| crystal | symmetry | system | theory | remark | result | measured |
|---|---|---|---|---|---|---|
| La2MgO4 | Cmce | - | r2SCAN meta-GGA | - | high-frequency dielectric constant ε∞ (r2SCAN) 4.46 | - |
| D022 titanium trialuminide | - | at 3 GPa | WC | - | theoretical bandgap energy 0.0 eV | TiAl3 (phase not stated) at ambient pressure: band gap = 0 eV (metallic, no gap) |
| Ti2CN | P63/mmc | - | r2SCAN meta-GGA | - | calculated density 5.06 g cm⁻³; decomposition energy (negative if stable) 121 meV atom⁻¹; cohesion energy 6.82 eV per atom; electronic density of states at the Fermi level N(EF) 0.33 per eV per atom | - |
| 1T-vanadium disulfide | P-3m1 | 2D slab, 4 layers | DFT-LDA | - | energy of cleavage 0.3 J/m^2 | - |
| orthorhombic perovskite calcium hafnate | - | - | r2SCAN+rVV10 | - | magnetic moment per atom 0.0 μ_B/atom | - |
| rock salt titanium monocarbide | Fm-3m | at 3 GPa | DFT (PBEsol) | - | theoretical bandgap energy 0.0 eV | - |
| hexagonal close-packed lutetium | - | - | DFT (PBE) | - | mean atomic volume 29 Å³ per atom | volume = 29.69 Å³/atom (diffraction) |
| Pd2GaSb | Pmn21 | - | r2SCAN meta-GGA | - | calculated density 9.40 g cm⁻³; decomposition energy (negative if stable) 35 meV atom⁻¹; cohesion energy 3.90 eV per atom; electronic density of states at the Fermi level N(EF) 0.27 per eV per atom | - |
| rock salt cesium hydride | Fm-3m | - | DFT (PBEsol) | - | theoretical Eg (direct) 2.048 eV | band gap = 4.4 eV (at zero pressure) |
| Mg3Sb2As4 | P-43m | - | DFT (PBEsol) | - | mean atomic volume 28 Å³ per atom | - |
| Sb8Te3S9 | - | sheet | PBE+D3 | doubtful: it includes the strain energy of another functional's geometry | E_mix (reference: Sb2Te3 and Sb2S3 sheets of the same type) 38.89 meV atom⁻¹ | - |
| SrBeSiO4 | P63 | - | DFT (PBE) | - | calculated density 3.62 g cm⁻³; decomposition energy (negative if stable) 12 meV atom⁻¹; cohesion energy 6.12 eV per atom | - |
| lead(II) iodide | I-42d | - | r2SCAN+rVV10 | - | calculated density 5.16 g cm⁻³; decomposition energy (negative if stable) 222 meV atom⁻¹; cohesion energy 2.51 eV per atom | PbI2 (P-3m1): cohesive energy = 1.97 eV per atom; PbI2 (hexagonal (brucite type), P-3m1): density = 6.16 g/cm³ |
| LuNi2Ge2 | I4/mmm | - | DFT (PBEsol) | - | lowest zone-center optical phonon frequency (negative if imaginary) 76.38 1/cm | - |
| CoGeO4 | Cmmm | double counting: fixed, kelvin: 600 | PBEsol+DMFT at 600 K with a fixed double counting | - | relative DMFT spectral weight of the magnetic ions at the poorer gap edge (taken as 0 for no gap or a gap set by a wide band) 0.0 % | - |
| barium hydride iodide | P4/nmm | - | r2SCAN+rVV10 | - | modulus of rigidity (G) 17.8 GPa; Young's modulus E 44.5 GPa | - |